Formula, Symmetry, Case, Theory, Remark, Result, measured
Co3Ni4, I4/mmm, "Zn substituting for Co (next to 4 Co and 8 Ni), 6.67% Zn", r²SCAN+rVV10, -, DOS within ~0.4 eV of E_F 0.944 states/eV per atom; spin polarization near the Fermi level -70.00 %; cell spin magnetic moment 39.84 μ_B; largest on-site spin moment 1.992 μ_B, -
Ac5 Os1 S4(001) slab, "I4/m, tetragonal", -, "the study of a molecule's splitting in DFT (r²SCAN, on a path from the gas that only a learned potential relaxed)", on (001), kinetic barrier to dissociative adsorption of N2 gas with the r2SCAN meta-GGA 0.00 eV, -
Ir3 Mg13(11-20) slab, "R-3c, rhombohedral", "outermost layer half a plane of Mg, subsurface 2 Mg", r2SCAN, -, direction-averaged surface stress (tensile positive) 0.8 N/m, -
Hf4 N8 Sn1 Zr1, "Amm2, orthorhombic", uniaxial [010] strain of -2.4%, PBEsol, -, theoretical band gap 0.00 eV, -
As2 Ba2 Cr3 O2(100) slab, "I4/mmm, tetragonal", "outermost layer As2 Ba2 Cr3 O2, subsurface As2 Ba2 Cr3 O2", r2SCAN, -, direction-averaged surface stress (tensile positive) 0.1 N/m, -
silver tetrabromomercurate(101) slab, "I-42m, tetragonal", 16.1-Å-thick slab, PBEsol, -, theoretical band gap 1.30 eV, -
Ce1 H1 S1, "P63/mmc, hexagonal", -, HSE06, -, theoretical band gap 2.06 eV, -
Cr1 Mo2 N1 Pt1, "P4/mmm, tetragonal", -, r2SCAN, -, bulk modulus B_0 247 GPa, -
Ca1 O5 Sr4(10-17) slab, "R-3m, rhombohedral", -, r²SCAN+rVV10, -, surface energy σ 0.98 J m-2, -
Ba2 Co1 N1 Pd1, "P4/mmm, tetragonal", -, r2SCAN, -, V_zz(Ba) -21.9 ×10²¹ V/m²; EFG asymmetry parameter η at the Ba site 0.95; Ba NQCC (absolute value) 125 MHz; highest NQR transition frequency for Ba 71.3 MHz; V_zz(Co) -1.79 ×10²¹ V/m²; EFG asymmetry parameter η at the Co site 0.00, -
Au1 Se3 Ti1, "C2/m, monoclinic", spin-restricted, r²SCAN+rVV10, -, mass per unit volume 6.58 g/cm3; cohesive energy per atom 4.10 eV per atom, -
CdSnSbP, Cc, -, HSE06, -, maximum directional lattice thermal conductivity κ_lat at T = 300 K (BTE with HSE06 force constants) 7.67 W/(m·K), -
C7H3Br2NO5, "P21/c, monoclinic", -, r²SCAN+rVV10, -, average volume per atom 12.4 A^3/atom, -
Hf1 Mg1 Pt1 Zn1, "F-43m, cubic", (001) plane strained biaxially by +0.75%, r2SCAN, without LO-TO splitting, top zone-centre optical mode 275 cm^-1, -
Ge1 O7 Y3, "C2221, orthorhombic", -, r2SCAN, -, ratio of bulk to shear moduli (K/G) 1.88; longitudinal speed of sound 7.12 km/s; transverse elastic wave velocity v_t 3.97 km/s; mean acoustic wave velocity 4.42 km/s; Debye temperature (Θ_D) 566 K; minimum lattice thermal conductivity 1.5 W/(m·K), -
Ir1 S6 Sb3, "P21/m, monoclinic", -, r²SCAN+rVV10, -, average vibrational frequency of the iridium atoms 146 cm^-1; average vibrational frequency of the antimony atoms 108 cm^-1; average vibrational frequency of the sulfur atoms 249 cm^-1, -
RuCuCo2Al4, I4/mmm, -, PBEsol, -, DOS within ~0.2 eV of E_F 0.363 states/eV per atom; isotropic shear modulus μ (Hill approximation) 103.0 GPa; Young's modulus (Voigt–Reuss–Hill average) 260.3 GPa; C11 319.8 GPa; C12 95.01 GPa; C13 147.5 GPa, -
cesium perchlorate, "P4/nbm, tetragonal", -, r2SCAN, -, E_f -0.72 eV per atom, "CsClO4 (orthorhombic, Pnma): formation enthalpy -103.86 kcal/mol (298 K)"
C2H6ClNO4S2, "P21/c, monoclinic", -, r²SCAN+rVV10, -, theoretical band gap 4.11 eV, -
Na1 O3 Pt1, "R-3, rhombohedral", -, HSE06, -, theoretical band gap in one spin channel 3.77 eV, -
Ba5 Rh1 Sb2, "Pbam, orthorhombic", -, HSE06, -, theoretical electronic band gap E_g with SOC included 0.00 eV, -
Cl8 Li2 Pb1 Pu1, "P-1, triclinic", -, r²SCAN+rVV10 shifted to the HSE06 gap, -, theoretical energy difference ΔE (absorption onset minus band gap) 0.43 eV; direct absorption edge (α = 10 μm⁻¹) 4.92 eV; α_direct at λ = 589 nm 0.84 per μm; limiting efficiency of a 0.5-micrometre-thick solar cell based on the direct absorption spectrum 15.6 %, -
hafnium dioxide, "P21212, orthorhombic", -, HSE06, -, theoretical lowest direct bandgap 5.84 eV; theoretical electronic band gap E_g with SOC included 5.77 eV; theoretical min. direct gap (incl. SOC) 5.85 eV, "HfO2 (monoclinic, P21/c): smallest direct gap 5.61 eV (powder, 300 K, diffuse reflectance), band gap 5.7 eV"
arsenene/GaSe van der Waals heterostructure, -, -, r²SCAN+rVV10 with HSE06 band edges, this method failed a lab check: barrier for holes, valence band discontinuity ΔE_v (positive if higher in the bottom layer) -0.670 eV, -
Fe2 Na2 Np1 O6, "Cm, monoclinic", -, r²SCAN+U, -, net spin moment 0.00 μ_B/atom, -
Rb2 S4 Sn2 Sr1, "C2/m, monoclinic", (001) plane strained biaxially by +2%, evGW@r²SCAN, -, theoretical band gap 2.08 eV, -
berthierite (FeSb2S4), -, absolute temperature 300 K, r2SCAN, -, 50% quantile of the κ_L-weighted phonon frequency distribution for a 100 nm grain size 44 cm^-1; 90% quantile of the κ_L-weighted phonon frequency distribution for a 100 nm grain size 105 cm^-1, -
CsMg4P3, P4/mmm, on the lattice of CsMg4As3, PBEsol, -, lowest zone-center optical phonon frequency (negative if imaginary) 24.63 cm^-1; one-third of the trace of the high-frequency dielectric tensor 6.678; directionally averaged long-wavelength refractive index 2.584, -
MnCoGa, P-3m1, -, r2SCAN, -, elastic shear modulus 65 GPa; E 168 GPa, -
ZrTaSe4, P2/m, -, r²SCAN+rVV10, -, perceptual lightness L* 68; CIELAB a* -1; b* 16; CIELAB chroma 16, -
As4 Ca1 Cu8, "I4/m, tetragonal", -, r2SCAN, -, interband ε_2 at 0.5 eV 48; interband ε_2 at 0.75 eV 18; interband ε_2 at 1 eV 13; interband ε_2 at 1.25 eV 15; interband ε_2 at 1.5 eV 16; interband ε_2 at 2 eV 17, -
Br2 I4 Ir1 Li1 Rb2, "C2/m, monoclinic", -, r2SCAN, -, mass per unit volume 4.826 g/cm3; average distance from each atom to its closest neighbor 2.790 Å; unit-cell parameter a 13.41 Å; lattice constant b 7.911 Å; c-axis length 6.847 Å; lattice angle β of the conventional cell 100.6 deg, -